Calculated properties

- In2GeI8 (space group C2/m): r2SCAN+rVV10 shifted to the HSE06 gap calculated onset–gap separation (E_onset − E_gap) 0.34 eV, direct absorption edge (α = 10 μm⁻¹) 3.36 eV, absorption coefficient at 589 nm from direct transitions 0.00 per μm, ideal solar cell efficiency for a 0.5 μm thick absorber with direct absorption only 8.9 %
- orthorhombic Y2NiSb (space group Amm2): DFT-r2SCAN worst-axis resistivity scaling figure of merit ρ0 × λ 40.9 ×10⁻¹⁶ Ω m²
- GaAlSb2 (space group P-4m2): perturbation theory (r2SCAN) ion-clamped dielectric constant passed to AMSET 12.4
- hexagonal CrNb4S8 (space group P63/mmc): DFT-r2SCAN relative volume increase due to zero-point motion 0.55 % of volume, volume V at room temperature 18.19 Å³ per atom, mass density at room temperature 4.78 g/cm^3, bulk modulus without zero-point or thermal effects 79 GPa, bulk modulus at 0 K 77 GPa, bulk modulus at room temperature 75 GPa
- Ca2LaAgF8 (space group I4/mmm): DFT-r2SCAN n(Ag 4d) per atom summed over filled states 10, band center ε_4d − E_VBM of occupied Ag states -0.40 eV, n(La 5d) per atom summed over filled states 0.9, band center ε_5d − E_VBM of occupied La states -4.49 eV, n(La 4f) per atom summed over filled states 0.2, band center ε_4f − E_VBM of occupied La states -3.58 eV
- monoclinic ordered Mo0.75W0.25O3 (space group Cm), +1.2% (001) biaxial strain: r2SCAN+SOC energy relative to the unstrained structure 1.576 meV per atom, average in-plane stress (tensile positive) 1.351 GPa
- triclinic SbPO2F6 (space group P-1): r2SCAN+rVV10 n(O 2p) per atom summed over filled states 5.0, band center ε_2p − E_VBM of occupied O states -2.33 eV, n(F 2p) per atom summed over filled states 5.5, band center ε_2p − E_VBM of occupied F states -2.31 eV
- Cd4TeSe3 (space group Pmm2), Cr on Cd's site, site 2h at 0.5 0.26 0.54: r2SCAN+rVV10 with HSE06 band edges charge-state transition level (+/0) referenced to the VBM 0.42 eV, charge-state transition level (+/0) under the CBM 0.86 eV
- triclinic C18H20N2NiO4 (space group P-1): r2SCAN + spin-orbit coupling VB spin splitting 0.00 meV, valence-band linear Rashba/Dresselhaus spin-splitting coefficient 0.00 eV Å, SOC-induced conduction-band spin splitting 0.00 meV, conduction-band spin-splitting constant α 0.00 eV Å
- trigonal ordered Cs0.5Rb1.5KSb (space group P3m1): r2SCAN+rVV10 energy above the hull (EAH) 19 meV per atom, cohesive energy 1.88 eV atom⁻¹, density 3.17 g/cm^3, energy of formation including the spin-orbit interaction -0.547 eV atom⁻¹
- monoclinic AlCrP2O2N4 (space group P21/m), temperature: 300, grain: 20: DFT-r2SCAN fractional four-phonon contribution to the inverse lifetime of heat-carrying phonons at room temperature from Boltzmann transport theory at the r2SCAN level 3.8 %, mean free path above which phonons carry half of the heat at room temperature (Boltzmann transport, r²SCAN) 155.9 nm
- α-quartz germanium oxide, V_O-mediated N_O diffusion, q = -1: RPA+ on HSE06's orbitals (remark: At the highest saddle the closed shell isn't the lowest electronic state; this method missed its lab check) migration energy for three-dimensional diffusion 3.58 eV
- BaAsTeO6 (space group P312): DFT-r2SCAN (remark: has imaginary modes; may be too low, without LO-TO splitting) frequency of the highest phonon mode 664 1/cm
- monoclinic Na3Al(HPO4)(PO4)(OH) (space group C2/m), holes: r2SCAN + spin-orbit coupling (remark: The holes are so heavy that they may hop rather than move in bands, which the calculation assumes) S (300 K, doping 1e+18 cm⁻³) 743 μV/K, S (300 K, doping 1e+19 cm⁻³) 544 μV/K, S (300 K, doping 1e+20 cm⁻³) 345 μV/K, S (300 K, doping 1e+21 cm⁻³) 133 μV/K
- Lu3SbSe2 (space group P-3m1): r2SCAN+rVV10 bulk modulus B 84 GPa
- tetragonal Lu2Bi3 (space group P4/nmm): r2SCAN+rVV10 atomic volume 29.2 Å³ per atom
- Li2HgSnTeSe3 (space group Cm): DFT-r2SCAN ΔEf -0.74 eV atom⁻¹
- monoclinic Ag2Au2In (space group C2/c): DFT-r2SCAN orbital-resolved DOS at EF for Ag 4d (eV⁻¹ per Ag atom) 0.051, orbital-resolved DOS at EF for Au 5d (eV⁻¹ per Au atom) 0.077, orbital-resolved DOS at EF for In 5s (eV⁻¹ per In atom) 0.13, orbital-resolved DOS at EF for In 5p (eV⁻¹ per In atom) 0.46
- ordered Hf0.5Zr0.5O2 (space group Pc), magnesium–magnesium complex (Mg_Hf–Mg_Hf), chemically ordered alloy: PBE0 (remark: the host may rearrange around Mg_Hf–Mg_Hf(-2); Mg_Hf–Mg_Hf(-4) can rearrange into a lower defect; Mg_Hf–Mg_Hf(-4) may not be converged) charge-state transition level (2-/4-) referenced to the VBM 2.38 eV
- monoclinic KNiO2 (space group C2/m), temperature: 300: DFT-HSE06 τ_4ph⁻¹/τ_tot⁻¹ for heat-carrying phonons at room temperature (HSE06, Boltzmann equation) 17.4 %, phonon mean free path at 50% cumulative lattice thermal conductivity at room temperature (BTE, HSE06) 7.7 nm
- Tl10Se4S (space group P4/n): HSE06+D3 ΔEf -0.34 eV atom⁻¹
- tetragonal RbK2AgO2 (space group I4/mmm): v2-sregTM electron effective mass 0.88 mₑ
- sperrylite (platinum diarsenide): DFT-r2SCAN most intense Raman peak 206 1/cm, percentage of the total Raman spectral area in the strongest line 83, Raman efficiency dS/dΩ of the most intense line 13000 ×10⁻⁹ per cm per sr, summed Raman efficiency ΣS_i (all peaks) 16000 ×10⁻⁹ per cm per sr, mean ε∞ 23.55
- trigonal Cs3AgMg2Cl8 (space group P-3m1): r2SCAN+rVV10 shifted to the HSE06 gap static refractive index n(0) 1.64, high-frequency dielectric constant 2.69, refractive index n (λ = 589 nm) 1.66, birefringence in the long-wavelength limit 0.025, optical birefringence at 589 nm 0.027, reciprocal dispersive power 49
- pyrite-type platinum dinitride, uniaxial strain ε = +1.5% along [001]: DFT-PBEsol (remark: without LO-TO splitting) highest-frequency Γ mode without LO–TO splitting 904 1/cm; vs measured: unstrained PtN2 (Pa-3): highest zone-centre phonon 892 cm⁻¹ (Raman)
- Na3H2I (space group Immm): r2SCAN shifted to the HSE06 gap na(589 nm) 1.81, refractive index n along [010] at λ = 589 nm 1.80, refractive index n in the crystallographic c direction at λ = 589 nm 1.81
- cubic MoSe2 (molybdenum(IV) selenide) (space group Pa-3): PBEsol+DMFT highest long-lived on-site d-electron moment in the paramagnetic (PM) phase 1.832 μ_B, largest equal-time local magnetic moment of any d shell 2.413 μ_B
- PtGaO4 (space group I41md): DFT-r2SCAN max. atomic moment 0.30 μ_B, saturation magnetisation μ_0M_s 0.19 T, absolute value of the spin polarization at EF 93 %, ferromagnetic stabilization energy relative to the lowest competing magnetic order 18 meV per magnetic atom
- rhombohedral RaPtBr6 (space group R-3m): DFT-r2SCAN atomic volume 32.2 Å³ per atom
- tetragonal silver indium diselenide, +1.5% biaxial strain parallel to (110), zero out-of-plane strain: DFT-HSE06 average nearest-neighbor distance 2.642 Å, distance from silver to the closest atom in its first coordination shell 2.704 Å, longest Ag bond length in the first coordination shell 2.713 Å
- non-crystalline Al0.46La0.36Hf0.18O1.59: r2SCAN+rVV10 (remark: a learned potential made the glass) harmonic specific heat at 500 K 0.475 J g⁻¹ K⁻¹, harmonic specific heat at 600 K 0.492 J g⁻¹ K⁻¹
- cubic ordered In0.25Al0.75As (space group P-43m): DD-RSH-CAM with spin-orbit coupling calculated band gap 2.16 eV